r2SCAN+D3(BJ) run on diindium monoxide, two-dimensional crystal, double layer, interlayer rotation 180°, In–In eclipsed across the interface finished: lattice constant a = 3.176 Å, mean distance to the nearest neighbour = 2.411 Å, height between the outermost atoms = 9.906 Å, spacing of the two layers' centres = 6.747 Å
DFT (r2SCAN) run on Ti4AuC2As (space group P-6m2), Cu substituting for Au, 1 in 4 finished: lattice constant a = 3.122 Å, lattice constant c = 12.76 Å, mean distance from the doped site to its 12 nearest neighbours = 2.969 Å, change in volume per atom = -0.772 %
DFT (r2SCAN) run on In2 Se1 Te1 (space group Fmmm, no. 69), -0.75% (010) biaxial strain finished: lattice constant a = 6.996 Å, lattice constant b = 11.79 Å, lattice constant c = 11.96 Å, density = 5.877 g/cm³, mean distance to the nearest neighbour = 2.892 Å, shortest distance from Se to its first shell of neighbours = 2.626 Å
hybrid DFT (HSE06) run on wolframite-type ScNbO4 (space group P2/c) finished: lattice constant a = 4.813 Å, lattice constant b = 5.679 Å, lattice constant c = 5.087 Å, density = 4.822 g/cm³, mean distance to the nearest neighbour = 1.935 Å, β of the conventional cell = 91.23 °
r2SCAN+D3(BJ) run on Pt1 Se3 Ta1 Te1 (space group Cm, no. 8), -2% (100) biaxial strain finished: lattice constant a = 14.20 Å, lattice constant b = 3.569 Å, lattice constant c = 6.034 Å, density = 8.877 g/cm³, mean distance to the nearest neighbour = 2.539 Å, shortest distance from Ta to its first shell of neighbours = 2.451 Å
HSE06+D3 run on carbon dioxide (space group Pbcn, no. 60) finished: lattice constant a = 4.864 Å, lattice constant b = 6.423 Å, lattice constant c = 5.939 Å, density = 1.575 g/cm³, mean distance to the nearest neighbour = 1.162 Å, shortest distance from C to its first shell of neighbours = 1.162 Å; vs experimental value: CO2 (solid, Pa-3): density 1.6 g/cm³ (solid CO2, low temperature)
DFT (PBEsol) run on Au2 Ba1 Ga1 Ge1 (space group I-4m2, no. 119) finished: lattice constant a = 4.586 Å, lattice constant c = 10.68 Å, density = 9.965 g/cm³, mean distance to the nearest neighbour = 2.797 Å
DFT (r2SCAN) run on Al2 B3 N5 (space group R3m, no. 160), -2.25% (0001) biaxial strain finished: lattice constant a = 2.725 Å, lattice constant c = 34.40 Å, density = 3.522 g/cm³, mean distance to the nearest neighbour = 1.612 Å, shortest distance from B to its first shell of neighbours = 1.520 Å, longest distance from B to its first shell of neighbours = 1.662 Å
hybrid DFT (HSE06) run on corundum-type vanadium trioxide (space group R-3c, no. 167) finished: lattice constant a = 5.014 Å, lattice constant c = 13.861 Å; vs experimental value: a = 4.952, c = 14.005 Å (corundum, 298 K)
hybrid DFT (HSE06) run on aluminum orthovanadate (space group F-43m, no. 216), at 1.5 gigapascals finished: lattice constant a = 7.894 Å, density = 1.916 g/cm³, mean distance to the nearest neighbour = 1.692 Å, shortest distance from O to its first shell of neighbours = 1.683 Å, longest distance from O to its first shell of neighbours = 1.735 Å, change in volume = -1.343 %
r2SCAN+D3(BJ) run on Ga1 In1 S1 Te1 (space group P-3m1, no. 164), -1.5% (0001) biaxial strain finished: lattice constant a = 3.892 Å, lattice constant c = 16.80 Å, density = 5.190 g/cm³, mean distance to the nearest neighbour = 2.557 Å, shortest distance from In to its first shell of neighbours = 2.606 Å, longest distance from In to its first shell of neighbours = 2.760 Å
HSE06+D3 run on In2 S5 Zn2 (space group R3m, no. 160) finished: lattice constant a = 3.848 Å, lattice constant c = 44.845 Å; vs experimental value: a = 3.85, c = 46.27 Å (IIIa, 300 K)
HSE06+D3 run on C28H16N2 (space group C2/c, no. 15), at 6 gigapascals finished: lattice constant a = 10.01 Å, lattice constant b = 23.32 Å, lattice constant c = 6.529 Å, density = 1.692 g/cm³, mean distance to the nearest neighbour = 1.155 Å, shortest distance from C to its first shell of neighbours = 1.072 Å; vs experimental value: C28H16N2 (C2/c): a = 11.053, b = 23.965, c = 7.263 Å (190 K, on the paper's own axes)
DFT (r2SCAN) run on C4 Nb1 Ta5 (space group P4/m, no. 83), at 3 gigapascals finished: lattice constant a = 6.165 Å, lattice constant c = 3.136 Å, density = 14.57 g/cm³, mean distance to the nearest neighbour = 2.313 Å, shortest distance from C to its first shell of neighbours = 2.304 Å, longest distance from C to its first shell of neighbours = 2.618 Å
DFT (PBEsol) run on InAg2Bi (space group Pm), at 8 GPa finished: lattice constant a = 3.353 Å, lattice constant b = 4.529 Å, lattice constant c = 5.586 Å, density = 11.07 g/cm³, mean distance to the nearest neighbour = 2.837 Å, mean distance from the Ag site to its 9 nearest neighbours = 2.907 Å
DFT (r2SCAN) run on Co8 Nb1 Zr3 (space group R3m, no. 160), tantalum substitutional on zirconium (TaZr) (next to 12 Co, 1 Nb and 3 Zr), 11.1% Ta substitution finished: lattice constant a = 4.799 Å, lattice constant c = 23.50 Å, mean distance from the doped site to its 16 nearest neighbours = 2.824 Å, change in volume per atom = -0.641 %